Calculated properties

[HSE06] CsK6O2 (P-31m): computed VBM–CBM gap = 0.00 eV
[HSE06] IrSn4(010) slab (Ccce), 11.5 Å slab: computed VBM–CBM gap = 0.00 eV; vs experiment: bulk IrSn4 (I41/acd): band gap = 0 eV (a metal, no gap)